At the r²SCAN level, VIrRh (P63/mmc) shows a cell volume per atom of 13.7 Å^3/atom. At the r²SCAN level, ilmenite-type LiNbO3 (No. 148) shows a cell volume per atom of 11.1 Å^3/atom. In the lab, it shows a volume of 11.26 Å³/atom (diffraction). At the MACE-MPA-0 (machine-learned potential) level, AuRuNiSi3 (No. 6) shows a cell volume per atom of 13.8 Å^3/atom. At the r2SCAN+rVV10 level, CeScI4 (No. 10) shows a cell volume per atom of 37.3 Å^3/atom. At the PET-OMAD-S (machine-learned potential) level, ordered AlP0.5As0.5 (No. 156) (+2.4% biaxial strain in the (0001) plane) shows a cell volume per atom of 22.4 Å^3/atom. At the revPBE level, cubic SiP2 shows a cell volume per atom of 16.0 Å^3/atom. When it is measured, the volume is 15.28 Å³/atom (diffraction). At the LDA level, Sr3Ga2O6 (No. 139) shows a cell volume per atom of 13.1 Å^3/atom. At the GGA-PBEsol level, CdSb2 (Pna21) shows a cell volume per atom of 35.0 Å^3/atom.